With GW (G₀W₀@HSE06), we obtain for Cs2Cd2BrCl5 (space group Cm, No. 8) (using the Cs2Pb2BrCl5 cell parameters) a theoretical electronic band gap of 5.2 eV. Calculations on Rb2HgF4 (space group I4/mmm, No. 139) with r2SCAN yield a theoretical lowest direct energy gap with spin–orbit effects of 3.82 eV. Calculations on C16H20N2O6 (space group P-1, No. 2) with r²SCAN+rVV10 yield a ⟨V_Bader⟩(C) of 9.3 Å³, a ⟨V_Bader⟩(H) of 5.7 Å³, a ⟨V_Bader⟩(O) of 16.8 Å³ and a ⟨V_Bader⟩(N) of 9.7 Å³. With r²SCAN+rVV10, we obtain for Rb2Li2PaSe4 (space group C2/m) an absolute value of eQV_zz/h at the lithium nucleus of 0.040 MHz and a highest Li NQR frequency of 0.021 MHz. Calculations on Mg8In3 (space group C2/m) with PET-OMat-S (machine-learned potential) yield an E_f of -0.1 eV atom⁻¹. Calculations on PbTi2O5 (space group C2, No. 5) with HSE06 yield a theoretical electronic band gap of 3.7 eV. Calculations on PbAlF5 (space group I4/m, No. 87) with r2SCAN yield a number of electrons in occupied 6s states per Pb atom of 1.9, an occupied Pb 6s band center relative to the valence band maximum of -3.78 eV, a number of electrons in occupied 6p states per Pb atom of 0.6, an occupied Pb 6p band center relative to the valence band maximum of -3.08 eV, a number of electrons in occupied 3p states per Al atom of 0.5 and an occupied Al 3p band center relative to the valence band maximum of -3.98 eV. With r2SCAN, we obtain for Zn12Sn (space group I4/mmm, No. 139) a DOS at the Fermi level of 0.27 per eV per atom. With r²SCAN+rVV10, we obtain for Sn2Sb2Te5 (space group P-3m1, No. 164) a Sn 5s partial density of states at the Fermi level per eV per Sn atom of 0.017, a Sn 5p partial density of states at the Fermi level per eV per Sn atom of 0.024, a Sb 5s partial density of states at the Fermi level per eV per Sb atom of 0.003, a Sb 5p partial density of states at the Fermi level per eV per Sb atom of 0.14, a Te 5s partial density of states at the Fermi level per eV per Te atom of 0.006 and a Te 5p partial density of states at the Fermi level per eV per Te atom of 0.046. With r²SCAN+rVV10 shifted to the HSE06 gap, we obtain for UH2Cl2 (space group R-3m, No. 166) a static refractive index n(0) of 2.22, an ion-clamped dielectric constant of 4.95, a real refractive index (589 nm) of 2.37, a Δn (long-wavelength limit) of 0.303, a Δn at 589 nm of 0.462 and an absorption threshold for vertical transitions at α = 1 μm⁻¹ of 2.71 eV. Calculations on FeReF6 (space group C2/m, No. 12) with r²SCAN+U yield a mean atomic volume of 14 Å³ per atom. With PBE0, we obtain for K3Ta2AsSe11 (space group Cc) (on the r2SCAN+rVV10 structure) a theoretical Eg^dir of 2.69 eV. With r2SCAN, we obtain for FePt3 (space group I4/mmm, No. 139) a Vzz(Fe) of -1.64 ×10²¹ V/m² and a η of the EFG at Fe of 0.00. With r²SCAN+rVV10 shifted to the HSE06 gap, we obtain for PdO2 (space group Cmce, No. 64) an absorption threshold for vertical transitions at α = 1 μm⁻¹ of 2.91 eV, a theoretical absorption edge offset above Eg of 0.35 eV, an absorption threshold for vertical transitions at α = 10 μm⁻¹ of 3.24 eV, a direct optical absorption coefficient α at λ = 589 nm of 0.00 per μm and an ideal solar cell efficiency for a 0.5 μm thick absorber with direct absorption only of 4.9 %. Calculations on CsK2CdCl5 (space group Immm, No. 71) with r²SCAN+rVV10 yield an electron effective mass along [100] of 0.44 m₀, a conduction-band effective mass along b of 0.61 m₀ and a me* along c of 0.68 m₀. Calculations on Zr2GaC (space group R-3m) with r2SCAN yield a bulk modulus B of 134 GPa. With HSE06, we obtain for Ca3Hg2As4 (space group C2/m, No. 12) a mean atomic volume of 24 Å³ per atom. Calculations on the Ti(0001)/Bi2O2Se(103) interface with r²SCAN+rVV10 yield a minimum interfacial distance of 1.89 angstrom and an interfacial dipole energy of 0.529 eV. With r2SCAN, we obtain for Li4RhH5 (space group I4/mmm) (remark: metallic, and in good metals electrons carry most of the heat) a bulk/shear modulus ratio of 1.38, a longitudinal sound velocity of 6.01 km/s, a transverse sound velocity of 3.65 km/s, a vm of 4.03 km/s, a Debye temperature θD of 594 K and a glass limit of κ_lat of 1.8 W/mK. Calculations on V2Cl3F (space group C2/m) with r²SCAN+U+rVV10 yield an E_f of -1.9 eV atom⁻¹. Calculations on Na2UTeO7 (space group Ama2, No. 40) with r2SCAN yield an elastic stiffness constant C11 of 190 GPa, an elastic stiffness constant C12 of 69.0 GPa, an elastic stiffness constant C13 of 45.0 GPa, an elastic stiffness constant C22 of 168 GPa, an elastic stiffness constant C23 of 61.1 GPa and an elastic stiffness constant C33 of 99.2 GPa. Calculations on Cs2SiSe4 (space group C2/m, No. 12) (for T = 300 K) with r²SCAN+rVV10 yield a frequency at which the normalised accumulated lattice thermal conductivity for 100 nm crystallites reaches 50% of 26 cm⁻¹ and a frequency at which the normalised accumulated lattice thermal conductivity for 100 nm crystallites reaches 90% of 53 cm⁻¹. Calculations on ZnScAsSe (space group R3m, No. 160) with PBEsol yield a bulk modulus B of 57 GPa. With MEAM (force field), we obtain for MnFeNi2(11-20) (space group R3m, No. 160) (4.9 Å slab) a γ_surf of 1.9 J/m2. Calculations on glassy Hf-Si-Mg-O (cation ratio Hf:Si:Mg = 74:18:8) with r²SCAN+rVV10 (remark: a learned potential made the glass) yield an optical dielectric constant of 3.82 and a zero-frequency dielectric constant of 15.0. With MACE-MPA-0 (machine-learned potential), we obtain for In4PAs2Sb (space group R3m, No. 160) a mean atomic volume of 30 Å³ per atom. With r2SCAN, we obtain for InGa3O6 (space group P-1, No. 2) an elastic stiffness constant C11 of 339 GPa, an elastic stiffness constant C12 of 120 GPa, an elastic stiffness constant C13 of 88.7 GPa, an elastic stiffness constant C22 of 214 GPa, an elastic stiffness constant C23 of 114 GPa and an elastic stiffness constant C33 of 305 GPa. Calculations on BaFe2Se3 (space group Pnma, No. 62) with PBE+U yield a theoretical electronic band gap of 1.4 eV. Experimentally, it has a band gap of 0.25 eV (single crystal, 300 K, optical conductivity onset from reflectivity). With r2SCAN, we obtain for the Mössbauer signal from 121Sb nuclei in CePdSb2 (space group P4/nmm, No. 129) an average isomer shift relative to InSb of -0.13 mm/s. Calculations on K2CaMgSb2 (space group P-4m2) with r²SCAN+rVV10 (remark: without LO-TO splitting) yield a highest-frequency Γ mode without LO–TO splitting of 230 cm⁻¹. Calculations on CB electrons in Y4C7 (space group P21/c, No. 14) with HSE06 with spin–orbit coupling yield a Seebeck coefficient (1e+18 cm⁻³ doping, 900 K) of -83 μV/K, a Seebeck coefficient (1e+19 cm⁻³ doping, 900 K) of -209 μV/K and a Seebeck coefficient (1e+20 cm⁻³ doping, 900 K) of -154 μV/K. Calculations on AcScPuO6 (space group P-31c, No. 163) with r2SCAN yield a theoretical Eg^dir of 0.83 eV.